| Formula | Space group | System | Theory | Remark | Result | experiment |
|---|---|---|---|---|---|---|
| pyrite-type SiP2 | Pa-3 | - | r²SCAN | metallic, and in good metals electrons carry most of the heat | electron thermal conductivity k_e at 300 K (WF law) 34 W m⁻¹ K⁻¹; ratio of bulk modulus to shear modulus 1.35; P-wave velocity V_P 8.65 km s⁻¹; shear-wave speed c_s 5.29 km s⁻¹; mean sound velocity v_m 5.84 km s⁻¹; Θ_D 695 K; minimum lattice thermal conductivity 1.7 W m⁻¹ K⁻¹ | - |
| B2 PdAl | Pm-3m | - | MS-PBEl | - | average volume per atom 14.2 Å³ per atom | - |
| Nb3Te4 | C2/m | - | r²SCAN | - | ⟨q_Bader⟩(Nb) 1.05 e; ⟨q_Bader⟩(Te) -0.79 e | - |
| FeSe2 | Pa-3 | P on Se's site, in the growth that favours it most | r2SCAN with HSE06 band edges | - | E_f(q = 0, E_F = E_VBM) 0.64 eV; E_f(q = -1, E_F = E_VBM) 2.13 eV | - |
| Sn3Ti5As | P6_3/mcm | - | r²SCAN | - | g(E_F) 0.51 per eV per atom | - |
| ScSbSe3 | R3m | missing scandium atom | r2SCAN+rVV10 with HSE06 band edges | further charges may be stable | acceptor ionization energy (−1/0) 0.01 eV; (−1/0) thermodynamic transition level below the conduction band edge 1.23 eV; (−2/−1) thermodynamic transition level above the valence band edge 0.04 eV; (−2/−1) thermodynamic transition level below the conduction band edge 1.20 eV; (−3/−2) thermodynamic transition level above the valence band edge 0.09 eV; (−3/−2) thermodynamic transition level below the conduction band edge 1.15 eV | - |
| AgMoCl6 | R-3 | -1% uniaxial strain along [1-100] | PBEsol | - | net magnetic moment μ 0.12 μ_B/atom | - |
| Ir7Ni | Fm-3m | - | r²SCAN | - | shear modulus G 207 GPa; Young's modulus (Y) 519 GPa; negative ratio of transverse to axial strain 0.25; density 20.9 g/cm3; bulk modulus of elasticity 351 GPa; universal elastic anisotropy index 0.22 | - |
| low-pressure Mg3BN3 | - | missing nitrogen atom, site 2c at 1/3 2/3 0.25 | r2SCAN with HSE06 band edges | further charges may be stable | no-phonon line energy for electron trapping by the defect in charge state +2 2.18 eV; d_FC (electron capture, initial charge state +2) 0.79 eV; mean energy of the phonons coupled to electron capture by a center of charge +2 60 meV; lower-bound Huang-Rhys factor for capture of an electron by the defect with charge +2 13.2; classical CC-diagram barrier to nonradiative electron trapping by a defect of charge +2 0.61 eV; PL band maximum ħω_max for radiative capture of a CBM electron in charge state +2 1.39 eV | - |
| Ni(ClO4)2 | R-3 | - | r2SCAN+rVV10 | - | second-order elastic constant C11 76.5 GPa; second-order elastic constant C12 14.7 GPa; second-order elastic constant C13 12.1 GPa; second-order elastic constant C33 29.1 GPa; second-order elastic constant C44 25.1 GPa; second-order elastic constant C14 0.3 GPa | - |
| GaSc2Y | P4/mmm | - | r²SCAN | - | calculated E_gap 0.00 eV | - |
| NbOI3 | C2 | - | r2SCAN and r2SCAN+rVV10 | signs depend on the cell's orientation | Pockels coefficient r22 -24.1 pm/V; Pockels coefficient r32 -4.74 pm/V; Pockels coefficient r12 -3.95 pm/V; Pockels coefficient r43 -2.62 pm/V; Pockels coefficient r61 -2.04 pm/V; Pockels coefficient r52 -0.52 pm/V | - |
| NpPtCaO6 | P-31c | - | r²SCAN | - | electron occupation of the 2p subshell per oxygen atom 4.7; VBM-referenced center of mass of the occupied O 2p partial DOS -3.04 eV | - |
| SnSr2 | Pnma | lithium-on-strontium substitution, site 4c at 0.15 0.25 0.57 | r2SCAN with HSE06 band edges | - | acceptor ionization energy (−1/0) 0.01 eV; (−1/0) thermodynamic transition level below the conduction band edge 0.58 eV | - |
| Sn2P2Se6 | P2_1/c | - | r2SCAN+rVV10 shifted to the HSE06 gap | - | long-wavelength limit of the optical refractive index n_∞ 3.15; ε_∞ 9.92; 589 nm refractive index 3.81; long-wavelength refractive-index anisotropy 0.082; birefringence (λ = 589 nm) 0.257; photon energy at which the direct absorption coefficient reaches 1 μm⁻¹ 2.00 eV | - |
| Nb6ZnIn | Cmmm | - | r²SCAN | - | ω_p 4.24 eV; r.m.s. Fermi speed 4.53 ×10⁵ m/s; ρ_0 × λ 13.2 ×10⁻¹⁶ Ω m²; minimum unscreened plasma frequency 3.72 eV; ω_p,max 5.01 eV; figure of merit ρλ along the optimal transport axis 9.57 ×10⁻¹⁶ Ω m² | - |
| NiCo3 | Pmm2 | - | r²SCAN | - | imaginary part of the interband dielectric function at 3 eV 15; imaginary part of the interband dielectric function at 5 eV 4.2 | - |
| Ni2GaSnAl | P2/m | 1 + 1 superlattice | r²SCAN | - | ΔH_f -0.36 eV atom⁻¹ | - |
| CuK2F4 | Cmce | - | r2SCAN+U | - | average volume per atom 15.5 Å³ per atom | volume = 15.85 Å³/atom (diffraction) |
| IrCuS2(110) | P2_1/m | 12.2 Å film | HSE12 | - | conduction band minimum below the vacuum level 4.04 eV | - |
| β1-Ni3Si | - | - | r2SCAN, from the Fermi surface | - | mean intraband plasma frequency 1.96 eV | - |
| AuPdO2 | P6_3/mmc | copper-on-gold substitution, 1 in 8 | r²SCAN | - | unit-cell parameter a 3.227 Å; c 11.91 Å; mean dopant-site bond length (CN = 2) 1.856 Å; per-atom volume change ΔV/V_0 -0.892 % | - |
| CuYKSe3 | P2_1/m | - | r2SCAN+rVV10 | - | zz component of the K electric-field-gradient tensor in its principal axis system -0.82 ×10²¹ V/m²; asymmetry parameter of the electric field gradient at K 0.63; absolute value of eQV_zz/h at the potassium nucleus 1.19 MHz; highest K NQR frequency 0.634 MHz; zz component of the Y electric-field-gradient tensor in its principal axis system 2.64 ×10²¹ V/m²; asymmetry parameter of the electric field gradient at Y 0.02 | - |
| In5RhHf | P4/mmm | - | r²SCAN | - | unscreened Drude plasma frequency ħω_p 5.03 eV; smallest principal Drude plasma energy ħω_p 3.78 eV; lowest plasmon frequency 12.55 eV; total solar absorptance of an opaque surface 41 %; light transmittance τ_v of a 10 nm layer 22 %; width of the hyperbolic frequency range 0.00 eV | - |